Computed values

PET-MAD-S 1.6 (machine-learned potential) gives AlGa2As3(10-10) (P31m, #157) (18.0 Å thin film) a surface energy of 0.7 J/m2. HSE06 gives Al2W5Ti (P-4m2, #115) a formation energy of -0.1 eV/atom. As measured, InSe (R3m) has a thermal conductivity of 8.5 W/(m K) (in the basal plane, 295 K, beam-offset time-domain thermoreflectance). HSE06+D3 predicts that beta-indium monoselenide (P63/mmc, #194) (temperature: 300) has a lattice thermal conductivity in its best direction at 300 K by the Boltzmann equation in HSE06 of 11.12 W/(m K), a mean lattice thermal conductivity with one isotope of each element at 300 K by the Boltzmann equation in HSE06 of 8.28 W/(m K), a share of the heat-carrying phonons' scattering that is by four-phonon collisions at 300 K by the Boltzmann equation in HSE06 of 16.8 %, a free path beyond which half of the heat is carried at 300 K by the Boltzmann equation in HSE06 of 85.5 nm, a lattice thermal conductivity along a at 300 K by the Boltzmann equation in HSE06 of 11.12 W/(m K) and a lattice thermal conductivity along b at 300 K by the Boltzmann equation in HSE06 of 11.12 W/(m K). r2SCAN predicts that cesium fluorosulfate (CsSO3F) (P21/c, #14) has a highest phonon frequency of 1334 cm-1, a highest longitudinal phonon frequency at gamma of 1334 cm-1, a mean phonon frequency of 415 cm-1, a Debye temperature of the mean phonon frequency of 796 K, a widest phonon gap of 336 cm-1 and a zero point energy of 77.2 meV/atom. r2SCAN predicts that double perovskite BiLuSr2O6 has a volume of 15 Å³/atom. HSE06 gives AlIn2Sr2(1 0 0) (C2/m, #12) (10.4 Å thin film) (remark: doubtful: it includes the strain energy of another functional's geometry) a surface energy of 0.9 J/m2. r2SCAN predicts that La2PdPt (P21/m) has a states at the Fermi level per eV per atom of its element (La 5d) of 0.91, a states at the Fermi level per eV per atom of its element (La 4f) of 0.091, a states at the Fermi level per eV per atom of its element (Pd 4d) of 0.10 and a states at the Fermi level per eV per atom of its element (Pt 5d) of 0.11. r2SCAN+rVV10 shifted to the HSE06 gap gives MgCaNa2Sb2 (Pmc21, #26) a refractive index at 589 nm (along a) of 3.74, a refractive index at 589 nm (along b) of 3.60 and a refractive index at 589 nm (along c) of 3.63.